First-principles data

HSE06 gives BaZrF6 (P21/c) a calculated smallest direct band-gap energy Eg,dir of 8.82 eV and a bandgap calculated with spin–orbit coupling (SOC) of 8.79 eV.

HSE06 gives PaScI₆ (C2/m, no. 12) a calculated smallest direct band-gap energy Eg,dir of 1.09 eV.

HSE06 predicts that Ta₃CeO₉ (C2/m, no. 12) has a calculated smallest direct band-gap energy Eg,dir of 2.59 eV.

GW (G0W0@r²SCAN) predicts that Cd₂HgMgSe₄ (I-42m, no. 121) has a calculated smallest direct band-gap energy Eg,dir of 1.87 eV, a quasiparticle weight at the valence band maximum of 0.76, a quasiparticle residue at the bottom of the conduction band of 0.80, a bandgap calculated with spin–orbit coupling (SOC) of 1.77 eV and a calculated minimum vertical band gap in the presence of SOC of 1.77 eV.

r²SCAN predicts that TcCa₂KN₄ (Pmn2₁, no. 31) has a calculated smallest direct band-gap energy Eg,dir of 2.75 eV.

HSE06 gives MnMgY₂O₆ (P2₁/c, no. 14) a calculated smallest direct band-gap energy Eg,dir of 4.22 eV.

r²SCAN+U gives CsSrPuCl6 (P-31c) a calculated smallest direct band-gap energy Eg,dir of 2.05 eV and a bandgap calculated with spin–orbit coupling (SOC) of 1.89 eV.

Measurements on Li4P2S6 (trigonal P321) find a band gap of 3.74 eV (powder, diffuse reflectance spectroscopy). r²SCAN gives lithium hexathiohypodiphosphate (P-3m1, no. 164) a calculated smallest direct band-gap energy Eg,dir of 3.09 eV.

Experimentally, ZnBi2O6 (P42/mnm) has an optical gap of 1.7 eV (diffuse reflectance) and a band gap of 1.8 eV (approximate, n-type conducting). HSE06 predicts that ZnBi₂O₆ (P4₂/mnm, no. 136) has a calculated smallest direct band-gap energy Eg,dir of 0.60 eV and a bandgap calculated with spin–orbit coupling (SOC) of 0.55 eV.

HSE06 gives Ag2BeSnS4 (I-42m) a calculated smallest direct band-gap energy Eg,dir of 1.46 eV.

HSE06 predicts that USr₂Na₂Se₆ (C2/m, no. 12) has a calculated smallest direct band-gap energy Eg,dir of 1.92 eV, a bandgap calculated with spin–orbit coupling (SOC) of 1.64 eV and a calculated minimum vertical band gap in the presence of SOC of 1.71 eV.

HSE06 gives TaLi₆KO₆ (R-3m, no. 166) a calculated smallest direct band-gap energy Eg,dir of 6.37 eV, a bandgap calculated with spin–orbit coupling (SOC) of 6.14 eV, a ρ of 4.27 g/cm^3 and an energy relative to competing phases of -26 meV per atom.

HSE06 gives AlGaZn₃O₆ (R3m, no. 160) a calculated smallest direct band-gap energy Eg,dir of 3.08 eV and a bandgap calculated with spin–orbit coupling (SOC) of 3.07 eV.

HSE06 gives defect chalcopyrite Al₂HgS₄ a calculated smallest direct band-gap energy Eg,dir of 3.23 eV, a bandgap calculated with spin–orbit coupling (SOC) of 3.13 eV and a calculated minimum vertical band gap in the presence of SOC of 3.21 eV.

HSE06 gives Cr₂HoNaO₈ (I-4m2, no. 119) (remark: 4f levels left out) a calculated smallest direct band-gap energy Eg,dir of 3.48 eV.

HSE06 gives GaLa₂KO₅ (I4/mcm, no. 140) a calculated smallest direct band-gap energy Eg,dir of 5.19 eV and a bandgap calculated with spin–orbit coupling (SOC) of 5.19 eV.

In the lab, Nb8Cu2O21 (C2/m) shows a band gap of 1.65 eV (powder, UV-vis diffuse reflectance). HSE06 predicts that Nb₈Cu₂O₂₁ (C2/m, no. 12) has a calculated smallest direct band-gap energy Eg,dir of 2.14 eV and a bandgap calculated with spin–orbit coupling (SOC) of 2.10 eV.

r²SCAN+U gives MnHfF6 (R-3) a calculated smallest direct band-gap energy Eg,dir of 5.23 eV and a bandgap calculated with spin–orbit coupling (SOC) of 5.16 eV.

r²SCAN+rVV10 predicts that Sb₂OSeS (C2/m, no. 12) has a calculated smallest direct band-gap energy Eg,dir of 1.22 eV and a bandgap calculated with spin–orbit coupling (SOC) of 1.18 eV.

HSE06 predicts that C₈H₈N₂O₄S₂ (P2₁/c, no. 14) has a calculated smallest direct band-gap energy Eg,dir of 3.98 eV and a bandgap calculated with spin–orbit coupling (SOC) of 3.95 eV.

r²SCAN+rVV10 predicts that CuRbCsBr₄ (P2₁/m, no. 11) has a calculated smallest direct band-gap energy Eg,dir of 0.17 eV.

HSE06 gives wulfenite (lead molybdenum oxide) a calculated smallest direct band-gap energy Eg,dir of 3.76 eV.

r²SCAN+rVV10 predicts that LaLiCsCl₅ (C2/c, no. 15) has a calculated smallest direct band-gap energy Eg,dir of 5.11 eV.

r²SCAN+rVV10 gives KZn(O2)Cl3 (P21/c) a calculated smallest direct band-gap energy Eg,dir of 3.19 eV.